Calculated properties

We ran r²SCANh on ordered Mg₀.₅₆₂₅Cd₀.₄₃₇₅O in P1̄, No. 2 (no spin) and found that its ΔEf is -2.2 eV atom⁻¹.
When RhIrBaO₆ in P312, No. 149 is calculated with LDA, the ΔEf is -1.6 eV atom⁻¹.
When ordered V₆GaSi₀.₅Ge₀.₅ in Fm3̄, No. 202 is calculated with PET-OMat-S (machine-learned potential), the ΔEf is -0.3 eV atom⁻¹.
We ran r2SCAN on BiHf₂ in P4/nmm, No. 129 and found that its ΔEf is -0.1 eV atom⁻¹.
We ran HSE06 on Mg₃SrSiN₄ in I4₁/a, No. 88 and found that its ΔEf is -1.0 eV atom⁻¹.
When VZrCaSrO₆ in F4̄3m, No. 216 is calculated with r2SCAN, the ΔEf is -3.3 eV atom⁻¹.
When Ga₂Cu₁₅Ca₂ in R3̄m, No. 166 is calculated with r2SCAN, the ΔEf is -0.1 eV atom⁻¹.
When AlMg₂NaTe₄ in P4̄2m, No. 111 is calculated with r²SCAN+rVV10, the ΔEf is -0.9 eV atom⁻¹.
We ran r²SCAN+rVV10, corrected for spin-orbit coupling on cotunnite (PbCl₂) and found that its ΔEf is -1.4 eV atom⁻¹. Experimentally, PbCl2 (Pnma) has a formation enthalpy of -359 kJ/mol (orthorhombic).
When NaYTe4O10 in P42/nbc is calculated with revTPSS, the ΔEf is -1.6 eV atom⁻¹.
We ran r2SCAN on Al₆TeSe₅ in C2/m, No. 12 and found that its ΔEf is -0.4 eV atom⁻¹.
We ran r²SCAN+rVV10 on RuLaGe in P4/nmm, No. 129 and found that its ΔEf is -0.7 eV atom⁻¹.
When W₂UNa₂O₁₀ in P1̄, No. 2 is calculated with r2SCAN, the ΔEf is -2.6 eV atom⁻¹.
We ran PBEsol on Zn₂Pd₅Cd in P4₂/mmc, No. 131 and found that its ΔEf is -0.4 eV atom⁻¹.
When Ni₄V₃P₄ in Pm, No. 6 is calculated with r2SCAN, the ΔEf is -0.8 eV atom⁻¹.
We ran r2SCAN on Zn₅Ce in P6/mmm, No. 191 and found that its ΔEf is -0.3 eV atom⁻¹.
When C₆H₂₀CuNiO₁₆ in P1̄, No. 2 is calculated with r²SCAN+U+rVV10, the ΔEf is -1.0 eV atom⁻¹.
When CdYb₂S₄ thiospinel is calculated with vdW-DF3-opt2, the ΔEf is -1.4 eV atom⁻¹.
We ran HSE06 on TaScO₄ in I4₁md, No. 109 and found that its ΔEf is -3.4 eV atom⁻¹.
When BiInSe2 in R-3m is calculated with r²SCAN+rVV10, the ΔEf is -0.4 eV atom⁻¹.
When Al₃Pt₄ScCa₂ in P4̄m2, No. 115 is calculated with r2SCAN, the ΔEf is -1.1 eV atom⁻¹.
When Ag₂GeS₂Te in Imm2, No. 44 is calculated with LDA (remark: doubtful: it includes the strain energy of another functional's geometry), the ΔEf is -0.1 eV atom⁻¹.
We ran RPA@r²SCAN on HRhS₂ in Pmn2₁, No. 31 and found that its ΔEf is -0.4 eV atom⁻¹.
When full-Heusler SnTiNi₂ is calculated with BLYP, the ΔEf is -0.3 eV atom⁻¹. When SnTiNi2 (Fm-3m) is measured, the formation enthalpy is -187 kJ/mol (298 K, direct reaction calorimetry).